Computed values

Hf8CrB18 (space group R-3m) / r²SCAN / modulus of rigidity 238 GPa / elastic modulus 540 GPa
ZrAu4Al3 (space group R-3m) / r²SCAN / interband ε_2 at 3 eV 14 / interband ε_2 at 5 eV 5.4
Sr3Cr2Ge3O12 (space group Ia-3d) / r2SCAN+U / vibrational Helmholtz free energy at 50 K 70 meV atom⁻¹ / vibrational Helmholtz free energy at 100 K 69 meV atom⁻¹ / vibrational Helmholtz free energy at 200 K 61 meV atom⁻¹ / vibrational Helmholtz free energy at 298 K 46 meV atom⁻¹ / vibrational Helmholtz free energy at 600 K -35 meV atom⁻¹ / vibrational Helmholtz free energy at 1000 K -197 meV atom⁻¹
K2TlCl3(001) surface (space group Immm), 6.7 Å slab / HSE06+BSE / binding energy of the lowest zero-momentum exciton 1.747 eV / lowest optically allowed excitonic transition energy 2.793 eV
Sr2Pt3Si5 (space group Ibam) / r²SCAN / modulus of rigidity 56.5 GPa / elastic modulus 146 GPa / negative ratio of transverse to axial strain 0.30 / density 8.25 g cm⁻³ / bulk modulus under hydrostatic loading 119 GPa
vanadium(III) oxide bromide (space group Pmmn) / r2SCAN+rVV10 / formation energy per atom -2.02 eV per atom
PbHBrF2 (space group P2_1/m) / r²SCAN / electron density-of-states effective mass 1.1 m0 / N_C (300 K) 2.9e+19 cm⁻³ / energy difference between the first and second conduction bands 0.80 eV / m_h* 0.85 m0 / m_dh* 8.8 m0 / effective DOS N_v (T = 300 K) 6.5e+20 cm⁻³
Mg3Cu2Ga (space group Fd-3m) / r²SCAN / bare Drude plasma energy 3.22 eV / lowest plasmon frequency 12.86 eV / quasi-static Q_LSPR (−ε_1/ε_2) at 633 nm 0.94 / solar energy absorption of an opaque layer 25 % / T_vis of a 10 nm film 16 % / average interband dielectric loss factor ε″ over the 800–2500 nm band 82
Sr2Cu3Sn5 (space group Ibam) / r²SCAN / plasma frequency 4.14 eV / RMS Fermi velocity 6.77 ×10⁵ m/s / ρ·λ 21.2 ×10⁻¹⁶ Ω m² / minimum plasma frequency 3.12 eV / ħω_p (max) 4.92 eV / resistivity–mean free path product along the best axis 15.8 ×10⁻¹⁶ Ω m²
Ba2BN2F (space group Pnma), electrons in the conduction band / HSE06 + spin-orbit coupling / maximum PF/τ at 300 K 14 ×10¹⁰ W/(m K² s) / maximum PF/τ at 600 K 35 ×10¹⁰ W/(m K² s) / maximum PF/τ at 900 K 49 ×10¹⁰ W/(m K² s)
GaAl3N4 (space group Cm), -1.5% biaxial strain parallel to (001) / ωB97X / theoretical smallest direct gap 10.28 eV; vs lab value: Al0.75Ga0.25N (alloy, wurtzite, P63mc): band gap = 5.25 eV (film, 300 K, deep-UV photoluminescence)
CaBi4Si3O13 (space group P6_3) / r²SCAN / oxygen 2p occupation number per atom 5.1 / occupied O 2p band centre relative to the VBM -2.76 eV
Ce2N2Cl5 (space group Cmmm) / optB88-vdW (remark: doubtful: the cell isn't fully relaxed) / theoretical bandgap energy 0.00 eV
dicobalt carbide (space group Pnnm), +1.2% uniaxial strain parallel to [100] / r²SCAN / maximum first-shell bond length around carbon 1.887 Å / average Poisson strain -0.406 %
Ga2Al2As2O9 (space group Pbam), Se atom occupying an As lattice site (SeAs) / r2SCAN with HSE06 band edges / spectral width of the emission at T = 300 K (h⁺ capture, initial q = -1) 0.72 eV
LiAlB14 (space group Imma), valence-band holes / HSE06 + spin-orbit coupling / S (300 K, doping 1e+18 cm⁻³) 485 uV/K / S (300 K, doping 1e+19 cm⁻³) 296 uV/K / S (300 K, doping 1e+20 cm⁻³) 159 uV/K / S (300 K, doping 1e+21 cm⁻³) 69 uV/K
Mn2SnS4 (space group Cmmm) / r²SCAN / rms displacement u_rms of Mn along [100] at T = 298 K 0.116 Å / rms displacement of Mn along the b axis at 298 K 0.113 Å / Mn c-axis RMS displacement at 298 K 0.102 Å / rms displacement u_rms of Sn along [100] at T = 298 K 0.098 Å / rms displacement of Sn along the b axis at 298 K 0.084 Å / Sn c-axis RMS displacement at 298 K 0.076 Å
Na2Cr2O7 (space group P-1) / r²SCAN / K_0 24 GPa
Re(0001)/rhombohedral Ga2O3(01-12) junction, coincidence cell 2 / r2SCAN+rVV10 / shortest nearest-neighbor distance across the interface 2.03 Å / interface dipole potential step ΔV 0.706 eV
SrH4N2(110) surface (space group I4_1/amd), 7.7 Å slab / r²SCAN / surface electron affinity (EA) 1.51 eV
C12H4Cl8CrN2 (space group C2/c) / r2SCAN+rVV10 shifted to the HSE06 gap / principal refractive index at 589 nm (33° from a) 1.96 / refractive index along the b axis at 589 nm 2.92 / principal index of refraction at λ = 589 nm with vibration direction 26° from c 3.22
Ca6GeO8 (space group Fm-3m) / r²SCAN / effective mass of electrons 0.42 m0
NH4I (space group P4/nmm) / r2SCAN+rVV10 / effective mass of electrons 0.31 m0
Ba2AgZn4In3 (space group P-4m2) / r²SCAN / V_zz at the Ba nucleus -2.97 ×10²¹ V/m² / Ba quadrupolar asymmetry parameter η_Q 0.31 / Ba quadrupolar coupling constant C_Q (absolute value) 17.0 MHz / max. NQR freq. (Ba) 8.61 MHz / V_zz at the Ag nucleus 10.4 ×10²¹ V/m² / Ag quadrupolar asymmetry parameter η_Q 0.00